Measured properties

composition & method & volume of the unit cell [Å³] \\
\hline
AgZn2GaSe4 (I-42m, Z = 2, polycrystal, powder X-ray diffraction) & experiment & 372 \\
BaPbO3 (cubic perovskite, Pm-3m, Z = 1) & experiment & 77 \\
Fe2CoSi (Fm-3m, 16 atoms per cell, 295 K, powder XRD with Si standard) & experiment & 179 \\
LiH (rock-salt, Fm-3m, Z = 4, 298 K, natural lithium, x-ray diffraction) & experiment & 68 \\
C8H8O3 (P-1, 38 atoms per cell, 296 K, diffraction) & experiment & 371 \\
TmNi2B2C (I4/mmm, 12 atoms per cell, 5 K, 11B-enriched, neutron powder diffraction) & experiment & 130 \\
Tb (α (hcp), P63/mmc, 2 atoms per cell, 293 K) & experiment & 64 \\
NiBiSe (P213, Z = 4) & experiment & 240 \\
LiPH4NO3F (P21/c, 44 atoms per cell, diffraction) & experiment & 396 \\
Tl4Si5O12 (C2/c, Z = 4, 293 K, diffraction) & experiment & 1390 \\
CoSnRh2 (I4/mmm, 8 atoms per cell) & experiment & 118 \\
KH3C4O4 (Pbcm, 48 atoms per cell, 25 K, diffraction) & experiment & 553 \\
ScBe5 (CaCu5 type, P6/mmm, 6 atoms per cell) & experiment & 63 \\
CsAuSe3 (C2/c, Z = 4, diffraction) & experiment & 633 \\
SmZn5 (P6/mmm, Z = 1, diffraction) & experiment & 106 \\
UP2S7 (Fddd, Z = 16, 296 K, diffraction) & experiment & 4080 \\
Al3U (cP4, Pm-3m, Z = 1) & experiment & 79 \\
FeSi (cubic, P213, 8 atoms per cell) & experiment & 90 \\
LaInCu2 (Fm-3m, Z = 4, diffraction) & experiment & 322 \\
LuPd (CsCl type, Pm-3m, 2 atoms per cell) & experiment & 40 \\
ZrRu2 (C14, P63/mmc, 12 atoms per cell) & experiment & 194 \\
ScVSe2O8 (P21/c, 48 atoms per cell, 298 K, diffraction) & experiment & 695 \\
Er2Ni12As7 (P-6, Z = 1, diffraction) & experiment & 288 \\
CoSn (CoSn type (B35), P6/mmm, 6 atoms per cell) & experiment & 103 \\